Simulation summary

Calculations on Mo1 N4 Zr4 in I4/m (-1.5% biaxial strain in the (001) plane) with PBEsol+DMFT yield an electronic specific heat coefficient of 4.707 mJ/(mol K²).
Calculations on monoclinic InSe in C2/m with r2SCAN+rVV10 yield an isochoric heat capacity CV at T = 50 K of 21.4 J/(mol K), an isochoric heat capacity CV at T = 100 K of 37.2 J/(mol K), an isochoric heat capacity CV at T = 200 K of 46.0 J/(mol K), an isochoric heat capacity CV at T = 298 K of 48.0 J/(mol K), an isochoric heat capacity CV at T = 600 K of 49.4 J/(mol K) and an isochoric heat capacity CV at T = 1000 K of 49.8 J/(mol K). Experimentally, InSe (phase not stated) has a heat capacity of 49.8 J/(mol K) (powder, 298.15 K, average of two measurements).
With PET-MAD, harmonic, on a structure that the potential relaxed and DFT didn't, we obtain for Ga1 N5 Si3 in Pm an upper-to-lower edge frequency ratio of the lowest phonon band gap (machine-learning potential, 1 if no gap) of 1, a ZPE (MLIP) of 104.9 meV per atom and a vibrational entropy at 298 K by a learned potential of 95.4 J/(mol K).
Calculations on BaGe3 in P63/mmc with r2SCAN meta-GGA yield a convex hull distance ΔE_hull of 83 meV per atom, an E_coh per atom of 3.81 eV atom⁻¹, a density of states at the Fermi level of 0.34 per eV per atom, an unrenormalized Sommerfeld coefficient γ0 of 3.20 mJ/(mol K²) and a mass per unit volume of 5.66 g/cc. In the lab, BaGe3 (I4/mmm) shows a Sommerfeld coefficient of 6.32 mJ/(mol K²) (from the heat capacity, on a polycrystal).